Task: estimate the r2SCAN+rVV10 result for Ra2ZrSe4 (Pbam).
Answer: atomic volume 33 A^3/atom

Task: estimate the r²SCAN result for Na4Al3Si3O12I (P-43n).
Answer: atomic volume 16 A^3/atom
Measurements on it find a volume of 16.02 Å³/atom (293 K, diffraction).

Task: estimate the r²SCAN result for Lu(BF4)F2 (Pbca).
Answer: atomic volume 13 A^3/atom

Task: estimate the r2SCAN+rVV10 result for Cs2Pd3Bi3 (P-6m2).
Answer: atomic volume 34 A^3/atom

Q: What does r²SCAN give for Zr5Ir3N (I4/mcm)?
A: The atomic volume is 18 A^3/atom.

Task: estimate the r²SCAN result for ThMn4As4 (P2/m).
Answer: atomic volume 24 A^3/atom

Q: What does r²SCAN give for RbNaBe2P2 (P-3m1)?
A: The atomic volume is 20 A^3/atom.

Q: What does r²SCAN give for U2Si (C2/m) (non-spin-polarized)?
A: The atomic volume is 19 A^3/atom.

Task: estimate the r2SCAN+rVV10 result for PbSn2SeI4 (I4/mcm).
Answer: atomic volume 33 A^3/atom

Q: What does r2SCAN+rVV10 give for kermesite (antimony oxysulfide)?
A: The atomic volume is 22 A^3/atom.
When it is measured, the volume is 22.01 Å³/atom (diffraction).

Task: estimate the r²SCAN result for MgZnAs4 (F222).
Answer: atomic volume 23 A^3/atom

Q: What does r²SCAN give for SrPtP (P213)?
A: The atomic volume is 22 A^3/atom.

Q: What does r²SCAN give for MnGe5As2 (P3m1)?
A: The atomic volume is 23 A^3/atom.

Q: What does GGA-PBEsol give for wurtzite beryllium oxide (pressurized to 12 GPa)?
A: The atomic volume is 7 A^3/atom.
Experimentally, BeO (P63mc) at ambient pressure has a volume of 6.90 Å³/atom (diffraction).

Task: estimate the r²SCAN result for Sr(SCN)2 (C2/c).
Answer: atomic volume 19 A^3/atom
Experiment gives it a volume of 19.12 Å³/atom (diffraction).

Q: What does r²SCAN give for LiNi3C (Pm-3m)?
A: The atomic volume is 10 A^3/atom.